Q: What does DFT-r2SCAN give for NaMgAlH6 (P42nm)?
A: The avg. Bader vol. (Na) is 8.5 Å^3, the avg. Bader vol. (Mg) is 6.1 Å^3, the avg. Bader vol. (Al) is 4.7 Å^3 and the avg. Bader vol. (H) is 11.9 Å^3.

Q: What does DFT-r2SCAN give for tetragonal NbRh$_{5}$Ge (P4/mmm, no. 123)?
A: The bulk elastic modulus is 233 GPa.

Task: estimate the DFT-r2SCAN result for monoclinic Sr$_{3}$Ta$_{2}$O$_{8}$ (C2/c, no. 15) (at 600 K).
Answer: lattice contribution to the thermal conductivity along a within one grain of size 100 nm 1.7 W/m-K, intragranular κ$_{lat}$ along the b axis (grain size 100 nm) 1.6 W/m-K and intragranular κ$_{lat}$ along the c axis (grain size 100 nm) 2.1 W/m-K

Task: estimate the DFT-HSE06 result for a monoclinic MnSeO$_{3}$(011) slab (P2$_{1}$/c, no. 14) (O-terminated, with Mn and SeO$_{2}$ beneath, from the bulk band edges).
Answer: surface electron affinity 1.58 eV

Q: What does DFT-r2SCAN give for hexagonal Mg$_{6}$PdSn$_{2}$ (P$\bar{6}$2m, no. 189)?
A: The elastic constant C$_{11}$ is 103 GPa, the elastic constant C$_{12}$ is 35.0 GPa, the elastic constant C$_{13}$ is 36.0 GPa, the elastic constant C$_{33}$ is 64.1 GPa and the elastic constant C$_{44}$ is 16.6 GPa.

Q: What does vdW-DF3-opt2 give for tetragonal GaPO$_{4}$ (I$\bar{4}$, no. 82) (+1% uniaxial strain along [110])?
A: The atomic volume is 14.4 A^3/atom.
When unstrained GaPO4 (P3121) is measured, the volume is 12.60 Å³/atom (173 K, diffraction).

Task: estimate the DFT-r2SCAN result for tetragonal Y$_{3}$MgRu$_{2}$ (P4/mmm, no. 123).
Answer: g(E$_{F}$) 0.59 per eV per atom

Task: estimate the r²SCAN with spin–orbit coupling result for orthorhombic TmPdAs (Pnma, no. 62) (remark: The undoped crystal's own electrons and holes change the coefficient by 10 μV/K or more up to 10¹⁹ per cm³ at 300 K, up to 10²⁰ at 600 K and up to 10²⁰ at 900 K, and the second set's often at heavier doping and lower temperature too. Those values, of which some even have their sign reversed, hang on the gap, and on giving electrons and holes the same relaxation time. r2SCAN usually makes a gap too narrow. In the DFT code and without spin-orbit coupling, HSE06 gives these bands no gap).
Answer: Seebeck coefficient at zero doping and T = 300 K 0 μV K⁻¹, Seebeck coefficient at zero doping and T = 600 K -9 μV K⁻¹ and Seebeck coefficient at zero doping and T = 900 K -16 μV K⁻¹

Q: What does r²SCAN+rVV10 with HSE06 band edges give for interstitial O in stibioclaudetite (SbAsO3) (P21/c) (in the growth that favours it most)?
A: The formation energy (charge +2, Fermi level at VBM) is -0.04 eV, the formation energy (charge +1, Fermi level at VBM) is 0.43 eV, the formation energy (charge 0, Fermi level at VBM) is 0.99 eV and the formation energy (charge -2, Fermi level at VBM) is 6.60 eV.

Q: What does DFT-r2SCAN give for tetragonal Sc$_{5}$AgAu$_{4}$ (P4/mmm, no. 123)?
A: The unscreened Drude plasma frequency ħω_p is 5.32 eV, the smallest eigenvalue of the unscreened plasma frequency tensor is 4.70 eV, the lowest-energy plasmon is 11.87 eV, the −Re(ε)/Im(ε) at a wavelength of 633 nm is 0.53, the solar absorptance α$_{s}$ (opaque) is 41 % and the daylight transmittance of a 10 nm film is 60 %.

Q: What does DFT-PBEsol give for rhombohedral LaCuO$_{3}$ (R$\bar{3}$c, no. 167)?
A: The lowest q = 0 optical phonon frequency ν$_{opt}$ (minus sign if imaginary) is 52.05 cm⁻¹.

Q: What does r²SCAN+rVV10 give for Pm-3n W(111) on Fm-3m Pt(111)?
A: The work of separation (WoS) is 6.01 J m-2, the shortest nearest-neighbour distance across the interface is 2.55 Å and the Φ(W) − Φ(Pt) is -1.44 eV.